First-principles data

crystal & symmetry & system & functional & result & observed \\
\hline
RuOsSi2 & Fm-3m & - & PBEsol & formation energy per atom -0.57 eV/atom & - \\
Zr6CoIn2 & P-62m & - & r²SCAN & net magnetization 0.18 μB per atom & - \\
rhombohedral GeTe & - & +1.2% biaxial strain in the (0001) plane & PBEsol & volume per atom 26.5 Å³/atom & unstrained GeTe (Fm-3m): volume 27.16 Å³/atom (diffraction) \\
Be$_2$C & Fm$\bar{3}$m & - & PBE & volumetric mass density 2.46 g/cc; energy relative to the most stable decomposition products -234 meV per atom; cohesive energy per atom 5.34 eV/atom & density 2.44 g/cm³ (ceramic, true specific gravity), cohesive energy 5.12 eV per atom (cubic, atomization energy from thermochemical data at 298 K) \\
Pd$_2$NbIn & Fm$\bar{3}$m & - & r²SCAN & net magnetization 0.00 μB per atom & - \\
Bi2O2S & I4/mmm & - & r2SCAN+rVV10 & calculated band gap 1.18 eV & - \\
Mn$_3$Fe$_2$O$_2$F$_8$ & P2$_1$/c & - & r2SCAN+U & largest altermagnetic band splitting 0.26 eV; mean altermagnetic band splitting 0.068 eV; E(lowest non-altermagnetic order) − E(lowest altermagnetic order) 1.2 meV per magnetic atom & - \\
InAsO4 & P2/c & - & r2SCAN+rVV10 & net magnetization 0.00 μB per atom & - \\
TaRhRu$_2$ & P4/mmm & - & PBEsol & intrinsic resistivity at 300 K 10.9 μΩ cm & - \\
Ac$_2$PtPb & Fm$\bar{3}$m & - & r²SCAN & volumetric mass density 11.28 g/cc; cohesive energy per atom 4.68 eV/atom; DOS at the Fermi level 0.063 per eV per atom & - \\
CuPS & Cmc2$_1$ & - & HSEsol & calculated band gap 1.77 eV & - \\
CsCl-type RuGa & - & at 1.5 GPa & r²SCAN & volume per atom 13.4 Å³/atom & RuGa (Pm-3m) at ambient pressure: volume 13.64 Å³/atom (diffraction) \\